First-principles data

1. BaAlGeH [P3m1]: DFT (PBEsol) mean atomic volume 21 A^3/atom; vs experiment: volume 21.32 Å³/atom (300 K, diffraction)